DFT results

| Formula | Space group | Case | Method | Result | measured |
|---|---|---|---|---|---|
| CaCo4As12 | Im-3 | - | HSE06 hybrid DFT | calculated E_g (one spin channel) 0.68 eV | - |
| CrScZnS₄ | Imma | (110) facet, outermost layer a half layer of Zn, subsurface S, from the bulk band edges | HSE06 hybrid DFT | E_vac − E_VBM 6.33 eV | - |
| Sc₃CSb | Cmmm | - | r2SCAN meta-GGA | unscreened free-carrier plasma energy ħω_p 2.69 eV; minimum unscreened plasma energy over polarizations 2.26 eV; ħω of the lowest plasmon 15.93 eV; absorptance averaged over the solar spectrum in the opaque limit 57 %; visible transmittance T_vis at a film thickness of 10 nm 38 %; energy width ΔE of the hyperbolic window 0.00 eV | - |
| Pb2(BO3)Br | P321 | at 300 K | r2SCAN meta-GGA | median v_g of heat-carrying phonons 1.4 km/s | - |
| In2LuAlSe4S2 | P1 | - | r2SCAN meta-GGA | static dielectric constant 20.3 | - |
| Sn₂V | Fddd | - | r2SCAN meta-GGA | N(E_F) with SOC 0.47 per eV per atom | - |
| La3Ag4Au4 | Immm | - | r2SCAN meta-GGA | intensity reflection coefficient at 450 nm 44 %; intensity reflection coefficient at 550 nm 54 %; intensity reflection coefficient at 633 nm 61 %; intensity reflection coefficient at 650 nm 63 % | - |
| Mg₃Gd₅ | P4/mmm | - | r2SCAN meta-GGA | real permittivity ε′ at 633 nm -2.3; imaginary permittivity ε″ at 633 nm 19 | - |
| IrNiF₆ | R3̄ | - | r2SCAN+U | modulus of rigidity (G) 30.2 GPa; elastic modulus (E) 74.0 GPa; Poisson coefficient 0.22; mass per unit volume 6.25 g/cm³; B 41.6 GPa; Ranganathan–Ostoja-Starzewski anisotropy index 2.8 | - |
| TiEuF₆ | Fm3̄m | - | r2SCAN meta-GGA | europium electric field gradient (V_zz) 0.00 ×10²¹ V/m²; titanium electric field gradient (V_zz) 0.00 ×10²¹ V/m²; fluorine electric field gradient (V_zz) 5.84 ×10²¹ V/m²; fluorine electric field gradient (EFG) asymmetry parameter 0.00 | - |
| A15 Nb3Ge | Pm-3n | - | mBEEF | N(E) within ~0.4 eV of E_F 1.071 states/eV per atom | - |
| ScInRb₂S₄ | P3̄m1 | - | r2SCAN meta-GGA | lowest optical-branch frequency at the BZ center (negative for an imaginary mode) 48.51 1/cm; average ε_∞ 5.058; long-wavelength refractive index n_∞ averaged over polarisation directions 2.249; birefringence Δn (n_e − n_o) -0.277 | - |
| SrLiAs | Pnma | - | r2SCAN meta-GGA | volume per atom 23.2 Å^3/atom | volume 23.13 Å³/atom (295 K, diffraction) |
| NiBiBa₂O₆ | Fm3̄m | - | r2SCAN+U | fractional change in magnetic moment per fractional change in volume 2.04 | - |
| YZrIr | Pnma | - | r2SCAN meta-GGA | unscreened free-carrier plasma energy ħω_p 2.56 eV; minimum unscreened plasma energy over polarizations 2.18 eV; ħω of the lowest plasmon 13.65 eV; absorptance averaged over the solar spectrum in the opaque limit 50 %; visible transmittance T_vis at a film thickness of 10 nm 31 %; energy width ΔE of the hyperbolic window 0.00 eV | - |
| TiCu₂Ag₂S₄ | I4̄2m | - | r2SCAN meta-GGA | volume per atom 19.9 Å^3/atom | - |